Calculated properties

Calculations on GaCo3Fe8 (No. 123) with r2SCAN meta-GGA yield an energy of formation of -0.1 eV/atom. Calculations on Pt2Rh4Sc2B (No. 139) with r2SCAN meta-GGA yield an energy of formation of -0.9 eV/atom. With HSE06 hybrid DFT, we obtain for Hg2GeSe4 (No. 121) an energy of formation of -0.3 eV/atom. Calculations on PbFeO4B (No. 62) with r2SCAN+rVV10, corrected for spin-orbit coupling yield an energy of formation of -1.9 eV/atom. With LAK, we obtain for Rh2FeTa3 (No. 123) (remark: doubtful: it includes the strain energy of another functional's geometry) an energy of formation of -0.1 eV/atom. Calculations on ZnSrAsCl (No. 166) with r2SCAN+rVV10 yield an energy of formation of -1.6 eV/atom. Calculations on Zn3AuCu2Pd6 (No. 65) with r2SCAN meta-GGA yield an energy of formation of -0.4 eV/atom. With revTPSS, we obtain for CoMn2Hf3 (No. 123) an energy of formation of -0.3 eV/atom. Calculations on LiGe (No. 141) with r2SCAN meta-GGA yield an energy of formation of -0.3 eV/atom. Calculations on CuClI (No. 2) (P-1 order with 62% unlike pairs) with DFT (PBEsol) yield an energy of formation of -0.4 eV/atom. Calculations on BaSiI (No. 88) with r2SCAN meta-GGA yield an energy of formation of -1.2 eV/atom. With r2SCAN+rVV10, we obtain for AgHBr (Fmmm) an energy of formation of -0.2 eV/atom. Calculations on BiBaF5 (No. 15) with r2SCAN+rVV10 yield an energy of formation of -3.4 eV/atom. Calculations on sodium tetrathioarsenate (No. 31) with DFT (PBEsol) yield an energy of formation of -0.7 eV/atom. Calculations on C2H6Cl2SSe (No. 4) with mBEEF (remark: doubtful: it includes the strain energy of another functional's geometry) yield an energy of formation of -0.3 eV/atom. Calculations on SnCaLi2GeTe3Se (No. 160) with HSEsol yield an energy of formation of -0.9 eV/atom. Calculations on Ga2Sc5Sb (No. 140) with r2SCAN meta-GGA yield an energy of formation of -0.7 eV/atom. With DFT-LDA, we obtain for In6PAs2Sb3 (Cm) (remark: doubtful: it includes the strain energy of another functional's geometry) an energy of formation of -0.1 eV/atom. Calculations on PbZn4Te5 (I-4m2) with DFT (PBEsol) yield an energy of formation of -0.3 eV/atom. With r2SCAN meta-GGA, we obtain for Mo4InO6 (No. 127) an energy of formation of -1.7 eV/atom. With r2SCAN meta-GGA, we obtain for VPuO5 (No. 15) an energy of formation of -2.7 eV/atom. With HSE06+D3, we obtain for cerium dialuminide (No. 227) an energy of formation of -0.6 eV/atom. Measurements on it find a formation enthalpy of -150 kJ/mol (powder, 300 K, direct isoperibol calorimetry). Calculations on Rb3OsSe4 (I4/mmm) with SCAN+rVV10 (remark: doubtful: it includes the strain energy of another functional's geometry) yield an energy of formation of -0.6 eV/atom. With rev-vdW-DF2, we obtain for Sn2PbCaTe4 (No. 10) an energy of formation of -0.7 eV/atom.